DFT results

AlAg₃Ca₂Ge₄ (space group P4̄m2, No. 115) by r2SCAN => hull distance 71 meV atom⁻¹, cohesive energy Ec 3.49 eV atom⁻¹, density of states at the Fermi level 0.22 per eV per atom, γ_band 5.2 mJ/(mol K²), density 5.90 g/cm³
CuRh₂Mg₃YGd₂ (space group Amm2, No. 38) by r2SCAN => hull distance 5 meV atom⁻¹, cohesive energy Ec 4.05 eV atom⁻¹, density of states at the Fermi level 0.62 per eV per atom, γ_band 13.23 mJ/(mol K²), density 6.58 g/cm³
Pd₂Ni₁₃ (space group P1̄, No. 2) by r2SCAN => hull distance 108 meV atom⁻¹, cohesive energy Ec 4.48 eV atom⁻¹, density of states at the Fermi level 1.16 per eV per atom, γ_band 41.1 mJ/(mol K²), density 9.52 g/cm³
NiV₁₂Si₃ (space group Pmmm, No. 47) by r2SCAN => hull distance 8 meV atom⁻¹, cohesive energy Ec 5.09 eV atom⁻¹, density of states at the Fermi level 1.05 per eV per atom, γ_band 39.5 mJ/(mol K²), density 6.16 g/cm³
Ba2Ca3Pd4 (space group P21/c) by r2SCAN => hull distance 0.0 meV atom⁻¹, cohesive energy Ec 3.58 eV atom⁻¹, density of states at the Fermi level 0.40 per eV per atom, γ_band 8.46 mJ/(mol K²), density 5.53 g/cm³
SnNa₂Br₅ (space group Cmcm, No. 63) by r2SCAN+rVV10 => hull distance 94 meV atom⁻¹, cohesive energy Ec 2.84 eV atom⁻¹, density of states at the Fermi level 0.23 per eV per atom, γ_band 4.40 mJ/(mol K²), density 3.54 g/cm³, formation energy E_f calculated with spin–orbit coupling (SOC) -1.197 eV atom⁻¹
RuSr₃O₆ (space group P1, No. 1) by r2SCAN => hull distance 0.0 meV atom⁻¹, cohesive energy Ec 5.23 eV atom⁻¹, density of states at the Fermi level 0.16 per eV per atom, γ_band 3.9 mJ/(mol K²), density 5.47 g/cm³
RbCsAs (space group Pmma, No. 51) by r2SCAN+rVV10 => hull distance 48 meV atom⁻¹, cohesive energy Ec 2.02 eV atom⁻¹, density of states at the Fermi level 0.35 per eV per atom, γ_band 2.49 mJ/(mol K²), density 3.80 g/cm³
ZnIr₄Ca₂P₃ (space group P4̄m2, No. 115) by r2SCAN => hull distance 58 meV atom⁻¹, cohesive energy Ec 5.28 eV atom⁻¹, density of states at the Fermi level 0.28 per eV per atom, γ_band 6.6 mJ/(mol K²), density 10.29 g/cm³, formation energy E_f calculated with spin–orbit coupling (SOC) -0.831 eV atom⁻¹
Al₄CuNi₃ (space group P4/mmm, No. 123) by r2SCAN => hull distance 11 meV atom⁻¹, cohesive energy Ec 4.60 eV atom⁻¹, density of states at the Fermi level 0.31 per eV per atom, γ_band 5.84 mJ/(mol K²), density 6.01 g/cm³
Pt4AuIn (space group P21/m) by r2SCAN => hull distance 51 meV atom⁻¹, cohesive energy Ec 5.00 eV atom⁻¹, density of states at the Fermi level 0.61 per eV per atom, γ_band 8.64 mJ/(mol K²), density 18.58 g/cm³, formation energy E_f calculated with spin–orbit coupling (SOC) -0.220 eV atom⁻¹
Au₂Cu₃Sr (space group P6/mmm, No. 191) by r2SCAN => hull distance 96 meV atom⁻¹, cohesive energy Ec 3.69 eV atom⁻¹, density of states at the Fermi level 0.37 per eV per atom, γ_band 5.22 mJ/(mol K²), density 10.34 g/cm³, formation energy E_f calculated with spin–orbit coupling (SOC) -0.311 eV atom⁻¹
Rh4Zn2AlSn (space group P4/mmm) by r2SCAN => hull distance 6 meV atom⁻¹, cohesive energy Ec 4.64 eV atom⁻¹, density of states at the Fermi level 0.17 per eV per atom, γ_band 3.12 mJ/(mol K²), density 10.16 g/cm³, formation energy E_f calculated with spin–orbit coupling (SOC) -0.696 eV atom⁻¹
CoThSiC (space group P4/nmm, No. 129) by r2SCAN => hull distance 0.0 meV atom⁻¹, cohesive energy Ec 6.36 eV atom⁻¹, density of states at the Fermi level 0.42 per eV per atom, γ_band 3.92 mJ/(mol K²), density 9.04 g/cm³, formation energy E_f calculated with spin–orbit coupling (SOC) -0.623 eV atom⁻¹
Y6C2PSe3 (space group C2/m) by r2SCAN => hull distance 4 meV atom⁻¹, cohesive energy Ec 5.86 eV atom⁻¹, density of states at the Fermi level 0.18 per eV per atom, γ_band 4.9 mJ/(mol K²), density 5.36 g/cm³
ZnFe₉Ge₂ (space group I4/mmm, No. 139) by r2SCAN => hull distance 51 meV atom⁻¹, cohesive energy Ec 4.28 eV atom⁻¹, density of states at the Fermi level 0.50 per eV per atom, γ_band 14.2 mJ/(mol K²), density 8.16 g/cm³
GaPt (space group Pnma, No. 62) by r2SCAN => hull distance 0.0 meV atom⁻¹, cohesive energy Ec 4.97 eV atom⁻¹, density of states at the Fermi level 0.25 per eV per atom, γ_band 1.18 mJ/(mol K²), density 13.17 g/cm³, formation energy E_f calculated with spin–orbit coupling (SOC) -0.675 eV atom⁻¹ [experiment: GaPt (P213): formation enthalpy -114.6 kJ/mol (298 K, direct synthesis calorimetry)]
SnZn₃Sc₄ (space group R3̄m, No. 166) by r2SCAN => hull distance 54 meV atom⁻¹, cohesive energy Ec 3.44 eV atom⁻¹, density of states at the Fermi level 0.67 per eV per atom, γ_band 12.64 mJ/(mol K²), density 5.28 g/cm³, formation energy E_f calculated with spin–orbit coupling (SOC) -0.469 eV atom⁻¹
Ag4Zn6F19 (space group C2) by r2SCAN => hull distance 87 meV atom⁻¹, cohesive energy Ec 3.29 eV atom⁻¹, density of states at the Fermi level 0.27 per eV per atom, γ_band 18.3 mJ/(mol K²), density 5.08 g/cm³
MgMn2C (space group P63/mmc) by r2SCAN => hull distance 56 meV atom⁻¹, cohesive energy Ec 3.95 eV atom⁻¹, density of states at the Fermi level 0.42 per eV per atom, γ_band 4.00 mJ/(mol K²), density 4.73 g/cm³
GaPtRhTi (space group I4̄m2, No. 119) by r2SCAN => hull distance 0.0 meV atom⁻¹, cohesive energy Ec 5.60 eV atom⁻¹, density of states at the Fermi level 0.21 per eV per atom, γ_band 1.96 mJ/(mol K²), density 11.93 g/cm³, formation energy E_f calculated with spin–orbit coupling (SOC) -0.932 eV atom⁻¹
Cu₂Pd₄La₃ (space group C2/m, No. 12) by r2SCAN => hull distance 31 meV atom⁻¹, cohesive energy Ec 4.65 eV atom⁻¹, density of states at the Fermi level 0.38 per eV per atom, γ_band 8.10 mJ/(mol K²), density 8.17 g/cm³
Sc2MgSn2 (space group Cmc21) by r2SCAN => hull distance 69 meV atom⁻¹, cohesive energy Ec 3.79 eV atom⁻¹, density of states at the Fermi level 0.22 per eV per atom, γ_band 2.55 mJ/(mol K²), density 4.89 g/cm³, formation energy E_f calculated with spin–orbit coupling (SOC) -0.532 eV atom⁻¹
AuNiMg₂N (space group P4/mmm, No. 123) by r2SCAN => hull distance 109 meV atom⁻¹, cohesive energy Ec 3.75 eV atom⁻¹, density of states at the Fermi level 0.17 per eV per atom, γ_band 1.95 mJ/(mol K²), density 7.71 g/cm³, formation energy E_f calculated with spin–orbit coupling (SOC) -0.496 eV atom⁻¹
Sn₄Sc₁₀N₃ (space group I4/mmm, No. 139) by r2SCAN => hull distance 12 meV atom⁻¹, cohesive energy Ec 5.22 eV atom⁻¹, density of states at the Fermi level 0.59 per eV per atom, γ_band 23.8 mJ/(mol K²), density 5.03 g/cm³, formation energy E_f calculated with spin–orbit coupling (SOC) -1.236 eV atom⁻¹
InMnV₆ (space group Pm3̄, No. 200) by r2SCAN => hull distance 95 meV atom⁻¹, cohesive energy Ec 4.19 eV atom⁻¹, density of states at the Fermi level 0.60 per eV per atom, γ_band 11.28 mJ/(mol K²), density 6.99 g/cm³
NiPd2Pt3 (space group C2/c) by r2SCAN => hull distance 44 meV atom⁻¹, cohesive energy Ec 5.03 eV atom⁻¹, density of states at the Fermi level 1.08 per eV per atom, γ_band 15.30 mJ/(mol K²), density 16.25 g/cm³, formation energy E_f calculated with spin–orbit coupling (SOC) -0.046 eV atom⁻¹
AlAgPdTi (space group F4̄3m, No. 216) by r2SCAN => hull distance 85 meV atom⁻¹, cohesive energy Ec 4.25 eV atom⁻¹, density of states at the Fermi level 0.48 per eV per atom, γ_band 4.56 mJ/(mol K²), density 7.68 g/cm³
TlSc₂ (space group P6₃/mmc, No. 194) by r2SCAN => hull distance 0.0 meV atom⁻¹, cohesive energy Ec 3.75 eV atom⁻¹, density of states at the Fermi level 0.42 per eV per atom, γ_band 3.00 mJ/(mol K²), density 7.07 g/cm³, formation energy E_f calculated with spin–orbit coupling (SOC) -0.417 eV atom⁻¹
Ti₄CN₂ (space group Cmcm, No. 63) by r2SCAN => hull distance 94 meV atom⁻¹, cohesive energy Ec 6.56 eV atom⁻¹, density of states at the Fermi level 0.27 per eV per atom, γ_band 4.55 mJ/(mol K²), density 5.19 g/cm³
AgLa (space group Pnma, No. 62) by r2SCAN => hull distance 0.0 meV atom⁻¹, cohesive energy Ec 3.67 eV atom⁻¹, density of states at the Fermi level 0.62 per eV per atom, γ_band 2.92 mJ/(mol K²), density 7.15 g/cm³ [experiment: AgLa (CsCl type, Pm-3m): Sommerfeld coefficient 7.7 mJ/(mol K²)]
Pt₃Rh₂Ni₃ (space group Immm, No. 71) by r2SCAN => hull distance 21 meV atom⁻¹, cohesive energy Ec 5.31 eV atom⁻¹, density of states at the Fermi level 0.86 per eV per atom, γ_band 16.16 mJ/(mol K²), density 15.01 g/cm³, formation energy E_f calculated with spin–orbit coupling (SOC) -0.074 eV atom⁻¹